## Al2S3 (space group I41/amd)
r2SCAN results
G: 45 GPa
E: 113 GPa

## La0.5Y0.5Al0.5Sc0.5O3/Ba0.5Ca0.5Sn0.25Ge0.75O3, (001) orientation, at the in-plane lattice constant of La0.5Y0.5Al0.5Sc0.5O3
a dielectric-dependent hybrid + SOC results
valence band step from the second layer to the first layer: 0.372 eV
calculated Eg(first layer): 6.740 eV
calculated Eg(second layer): 3.089 eV

## Pb2RuCaO6 (space group P21/c, #14)
PBEsol+DMFT results
largest long-lived d-shell local moment in the paramagnetic state: 1.254 Bohr magnetons
maximum instantaneous local moment of a d shell: 2.014 Bohr magnetons

## AlZnCuTi (space group Pmmm, #47)
PBEsol results
minimum optical phonon frequency ω_min at the Γ point (imaginary modes negative): 135.7 cm⁻¹

## WMg2CuO6 (space group P21/c, #14)
r2SCAN+U results
critical temperature for antiferromagnetic order: 15 K
magnetic ordering temperature in the mean-field approximation: 32 K
Weiss constant θ: -24 K
magnon bandwidth: 19 meV
maximum magnon velocity: 12 km s⁻¹
minimum spin-wave velocity: 0.72 km s⁻¹

## Ti3Ca2O8 (space group C2/m, #12), Ca interstitial
r2SCAN with HSE06 band edges results
remark: further charges may be stable
E_ZPL (hole capture, initial charge +1): 3.65 eV
dFC (hole capture, initial charge state +1): 0.89 eV
avg. phonon energy (h⁺ capture at q = +1): 71 meV
lower limit on the Huang–Rhys factor for hole capture by a center of charge +1: 12.6
crossing-point barrier for nonradiative multiphonon hole capture by the center in charge state +1: 2.11 eV
luminescence peak if a centre of charge +1 captures a hole radiatively: 2.75 eV

## V(CO3)2 (space group C2/c)
r2SCAN+U results
vanadium site moment: 0.82 Bohr magnetons

## NaBeAs (space group P-6m2)
PBEsol results
volume: 18.9 Å^3/atom
observed: NaBeAs (P63/mmc): volume = 18.85 Å³/atom (diffraction)

## Al3Zn4MgY2 (space group P-4m2, #115)
r2SCAN results
Vzz at the Y nucleus: 4.01 ×10²¹ V/m²
asymmetry parameter η of the Y EFG tensor: 0.53
Vzz at the Mg nucleus: -0.51 ×10²¹ V/m²
asymmetry parameter η of the Mg EFG tensor: 0.00
magnitude of the Mg quadrupole coupling constant: 2.45 MHz
highest NQR transition frequency for Mg: 0.735 MHz

## NaSi2O4(OH)·H2O (space group Fdd2, #43)
r2SCAN results
B/G ratio: 1.67
longitudinal wave speed cL: 6.12 km s⁻¹
shear-wave speed cs: 3.53 km s⁻¹
Debye sound velocity vD: 3.92 km s⁻¹
θ_Debye: 529 K
minimum phonon thermal conductivity: 1.5 W/m·K

## wurtzite ZnO (space group P63mc, #186), defect pair of Ag replacing Zn and Sn replacing Zn
r2SCAN results
remark: at or just beyond a band edge in HSE06
(0/+1) donor level above the valence band: 1.61 eV

## ZnHgCd2Te4 (space group P3m1, #156), strained +2.25% in shear between [0001] and [11-20]
HSE06 results
minimum optical phonon frequency ω_min at the Γ point (imaginary modes negative): 22.23 cm⁻¹